Computed values

| Compound | Space group | Case | measured | Method | Remark | Volume [Å³/atom] |
|---|---|---|---|---|---|---|
| triclinic As<sub>3</sub>P | P-1, no. 2 | - | - | r2SCAN+D3(BJ) | - | 22.5 |
| tetragonal CrFe<sub>2</sub>Rh | I4/mmm, no. 139 | - | - | MACE-MPA-0 (machine-learned potential) | - | 12.4 |
| orthorhombic TiPtGe<sub>2</sub> | Pmc2<sub>1</sub>, no. 26 | - | - | PET-OMat-S (machine-learned potential) | doubtful: it relaxed to a cell whose proportions differ from the given one's by over 8% | 17.1 |
| tetragonal NaAlSe<sub>2</sub> | I4/mcm, no. 140 | - | NaAlSe2 (C2/c): volume = 24.88 Å³/atom (diffraction) | SevenNet-l3i5 (machine-learned potential) | - | 23.5 |
| tetragonal LaYCu<sub>2</sub>Bi<sub>4</sub> | P4mm, no. 99 | - | - | r2SCAN+rVV10 | - | 25.3 |
| monoclinic Sr<sub>4</sub>Cu<sub>2</sub>O<sub>7</sub> | C2/m, no. 12 | - | - | r2SCAN+U | - | 16.2 |
| AlB2-type chromium diboride | P6/mmm, no. 191 | - | volume = 7.82 Å³/atom (diffraction) | DFT (LDA) | doubtful | 7.2 |
| rock-salt TaC | Fm-3m | +1.6% biaxial strain in the (001) plane | unstrained TaC (Fm-3m): volume = 11.04 Å³/atom (diffraction) | DFT-PBEsol | - | 11.3 |
| HgTe | P3221 | -2% biaxial strain in the (11-20) plane | unstrained HgTe (F-43m): volume = 33.70 Å³/atom (diffraction) | AM05 | - | 27.6 |
| tetragonal MoInOF<sub>2</sub> | P4/mmm, no. 123 | - | - | vdW-DF-cx | - | 14.4 |
| trigonal U<sub>3</sub>Sb<sub>2</sub>Te | P-3m1, no. 164 | - | - | r2SCAN+rVV10 | - | 31.0 |
| tetragonal Fe<sub>3</sub>CoPd<sub>2</sub>Ni<sub>6</sub> | P4mm, no. 99 | +1.5% equibiaxial strain in (110) | - | DFT-PBEsol | - | 11.7 |
| orthorhombic HfTi<sub>2</sub>Mn | Immm, no. 71 | - | - | DFT-r2SCAN | - | 16.4 |
| cubic nonacobalt octasulfide (Co<sub>9</sub>S<sub>8</sub>) | Fm-3m, no. 225 | - | volume = 14.39 Å³/atom (diffraction) | r2SCAN+rVV10 | - | 13.3 |
| trigonal InCdBiBr<sub>6</sub> | P312, no. 149 | - | - | DFT-r2SCAN | - | 36.4 |
| hexagonal Sr(SH)Br | P6<sub>3</sub>mc, no. 186 | - | - | r2SCAN+rVV10 | - | 25.9 |